Lattice constant c: theory against experiment

tetragonal GeP (I4mm). Calculations give 5.723 Å with r2SCAN meta-GGA and 5.707 Å with rev-vdW-DF2. Experiment gives 5.581 Å (powder, X-ray diffraction).

HfMn6Sn6 (P6/mmm). Calculations give 8.95 Å with DFT (PBE) and 8.814 Å with DFT (PBEsol). Experiment gives 8.977 Å (300 K, neutron powder diffraction).

Ag2HPO4 (P3112). Calculations give 8.621 Å with r2SCAN meta-GGA. Measurements give 9.015 Å (diffraction).

DyAsO4 (I41/amd). Calculations give 6.301 Å with DFT (PBEsol). Experiment gives 6.304 Å (diffraction), 6.31 Å (diffraction), 6.307 Å (zircon type) and 6.313 Å (zircon).

LuRhSn (P-62m). Calculations give 3.661 Å with r2SCAN meta-GGA. Measurements give 3.646 Å (Fe2P type, X-ray diffraction).

trigonal Rb2GeF6. Calculations give 4.798 Å with DFT (PBEsol) and 4.956 Å with DFT (PBE). In the lab it is 4.79 Å (X-ray diffraction) and 4.8 Å (J1_13 type).

TiO (P-62m). Calculations give 2.876 Å with DFT (PBE), 2.867 Å with r2SCAN meta-GGA, 2.81 Å with DFT-LDA and 2.838 Å with DFT (PBEsol). Measurements give 2.877 Å (single crystal, X-ray diffraction).

U2AsN2 (P-3m1). Calculations give 6.643 Å with DFT (PBEsol). Measurements give 6.737 Å (Ce2O2S type).

infinite-layer SrFeO2. Calculations give 3.539 Å with DFT (PBE). Measurements give 3.475 Å (diffraction) and 3.475 Å (295 K, synchrotron powder X-ray diffraction).

YPd2B2C (I4/mmm). Calculations give 10.79 Å with r2SCAN meta-GGA, 10.79 Å with DFT (PBE) and 10.7 Å with DFT (PBEsol). In the lab it is 10.81 Å and 10.74 Å.

tetragonal CsN3. Calculations give 8.087 Å with r2SCAN meta-GGA. Experiment gives 8.04 Å, 8.091 Å (diffraction) and 8.103 Å (295 K, synchrotron powder XRD).

6H-perovskite Ba3CaRu2O9. Calculations give 14.34 Å with r2SCAN meta-GGA. Measurements give 14.571 Å (diffraction).

KSb4F13 (I-4). Calculations give 6.379 Å with HSE06 hybrid DFT. Experiment gives 6.365 Å (X-ray diffraction).

Rh6B2Sn5 (P-62m). Calculations give 5.548 Å with DFT (PBEsol). Experiment gives 5.573 Å (diffraction).

MoAl5 (R-3c). Calculations give 26.2 Å with r2SCAN meta-GGA, 26.17 Å with DFT (PBEsol) and 26.31 Å with DFT (PBE). Experiment gives 26.23 Å (diffraction).

alpha-TeO2. Calculations give 7.628 Å with DFT (PBE), 7.686 Å with HSE06 hybrid DFT, 7.536 Å with PBE+D3, 7.534 Å with rev-vdW-DF2, 7.448 Å with DFT (PBEsol), 7.718 Å with PBE0, 7.701 Å with r2SCAN meta-GGA and 7.561 Å with HSE06+D3. Experiment gives 7.613 Å (powder X-ray diffraction), 7.613 Å (paratellurite, tetragonal) and 7.612 Å (diffraction).